Simulation summary

formula  space group  system  experiment  theory  remark  result
CsMn(SeO4)2  C2/m  -  -  r²SCAN  -  average QTAIM atomic volume of Cs 36.8 Å3; average QTAIM atomic volume of Mn 7.8 Å3; average QTAIM atomic volume of Se 8.5 Å3; average QTAIM atomic volume of O 16.3 Å3
double perovskite Ba2InNbO6  -  nitrogen atom occupying an oxygen lattice site, in the growth limit that most favours this defect  -  r2SCAN with HSE06 band edges  further charges may be stable  ΔEf(q = +2) with the Fermi energy at the VBM -0.25 eV; ΔEf(q = 0) with the Fermi energy at the VBM 2.75 eV; ΔEf(q = -1) with the Fermi energy at the VBM 4.56 eV
MnC12N4H8Se2Cl2  P-1  -  -  r2SCAN+rVV10  -  electron band mass 8.70 m_e
Y3Rh2Al9  Immm  -  -  r²SCAN  -  ρλ product along the least favorable axis 32.2 ×10⁻¹⁶ Ω m²
VCu3  Pm-3m  -  -  HSE06  doubtful  mean atomic volume 13.3 Å³/atom
Mo2ZnO4  Fd-3m  under uniaxial strain of +1.5% in the [110] direction  -  WC  -  theoretical band gap 0.00 eV
ordered MgSn0.5Si0.5N2  I-42m  holes  -  r2SCAN with spin–orbit coupling  -  S (900 K, doping 1e+18 cm⁻³) 734 μV K⁻¹; S (900 K, doping 1e+19 cm⁻³) 536 μV K⁻¹; S (900 K, doping 1e+20 cm⁻³) 338 μV K⁻¹; S (900 K, doping 1e+21 cm⁻³) 145 μV K⁻¹
TlMn2InBr8  C2/m  -  -  r2SCAN+U+rVV10  -  magnitude of ms(Mn) with SOC 4.37 Bohr magnetons
Zn2Ge2Sb3P  C2  -  -  r²SCAN  -  bulk elastic modulus 59 GPa
LiCa2TcN4  Pmn21  -  -  r²SCAN  -  E above hull 0.0 meV atom⁻¹; E_coh 4.75 eV atom⁻¹; theoretical density 3.26 g/cm3
KGaPH  P3m1  T = 600 K  -  r²SCAN  -  κL along a in a single 100 nm grain 2.2 W m-1 K-1; single-grain lattice thermal conductivity κl (b axis, 100 nm grain) 2.2 W m-1 K-1; κL along c in a single 100 nm grain 1.4 W m-1 K-1
ZrPd2Au  I4/mmm  -  -  r²SCAN  metallic, and in good metals electrons carry most of the heat  electronic thermal conductivity from the Wiedemann–Franz law at room temperature 72 W m-1 K-1; bulk-to-shear modulus ratio 2.57; longitudinal speed of sound 4.67 km s⁻¹; vt 2.37 km s⁻¹; average sound velocity 2.65 km s⁻¹; θD 309 K; amorphous limit of the lattice thermal conductivity 0.80 W m-1 K-1
La2PtSe  R-3m  -  -  r2SCAN+SOC  doubtful  Fermi velocity averaged over the Fermi surface 2.319 10⁵ m/s
Zn2SnTe4  P-42m  T = 600 K  -  r2SCAN+rVV10  -  lattice contribution to the thermal conductivity parallel to a 2.1 W m-1 K-1; phonon thermal conductivity along b 2.1 W m-1 K-1; κL along c 2.5 W m-1 K-1
La2Sc2Pt2O  I4/mmm  -  -  r²SCAN  -  density of states at the Fermi energy 0.64 per eV per atom
V6WMo5  Immm  -  -  r²SCAN  -  average QTAIM atomic volume of V 10.6 Å3; average QTAIM atomic volume of W 19.4 Å3; average QTAIM atomic volume of Mo 17.7 Å3
La4GeS3  R-3m  -  -  r2SCAN+rVV10  -  Vzz at the Ge nucleus 1.28 ×10²¹ V/m²; asymmetry parameter η of the Ge EFG tensor 0.00; magnitude of the Ge quadrupole coupling constant 6.07 MHz; highest Ge NQR frequency 1.01 MHz
InAl2Sb3  Cc  Sb 3d5/2 core electrons  -  HSE06  -  EB referred to the valence-band maximum (VBM) 524.63 eV
Cs2Ba3Mo3Re2O20  I4_1/a  -  -  r²SCAN  -  mean specific surface energy of the Wulff polyhedron 0.23 J/m^2; largest {hkl} Wulff area fraction 55 %; degree of flatness of the equilibrium particle shape 2.95; elongation of the Wulff shape 1; degree of sphericity of the equilibrium crystal habit 0.77; 5 nm particle formation energy -2.419 eV atom⁻¹
cubic PbHfO3  -  -  PbHfO3 (perovskite, Pbam): band gap = 3.4 eV (optical measurement)  evGW0@r2SCAN  -  theoretical direct band gap 3.216 eV; median of the energy distribution of optical transitions 6.950 eV
Dy6Ni2Ge  Immm  no spin  -  r²SCAN  -  mean atomic volume 24.1 Å³/atom
GeTeSe  Immm  holes  -  r2SCAN with spin–orbit coupling  The undoped crystal's own electrons and holes change the coefficient by 10 μV/K or more up to 10²¹ per cm³ at 300 K, up to 10²¹ at 600 K and up to 10²¹ at 900 K, and the second set's often at heavier doping and lower temperature too. Those values hang on the overlap, and on giving electrons and holes the same relaxation time. r2SCAN can close a real gap  S (600 K, doping 1e+18 cm⁻³) 6 μV K⁻¹; S (600 K, doping 1e+19 cm⁻³) 6 μV K⁻¹; S (600 K, doping 1e+20 cm⁻³) 9 μV K⁻¹; S (600 K, doping 1e+21 cm⁻³) 22 μV K⁻¹
ordered TaGe0.25Sn0.75  P-43m  -  -  PBEsol  without LO-TO splitting  top zone-centre optical mode 245 cm-1
NbMoSe4  P-6m2  -  -  r2SCAN+rVV10  -  4d-projected local density of states at the Fermi level per eV per niobium atom 0.47; 4d-projected local density of states at the Fermi level per eV per molybdenum atom 0.040; 4p-projected local density of states at the Fermi level per eV per selenium atom 0.036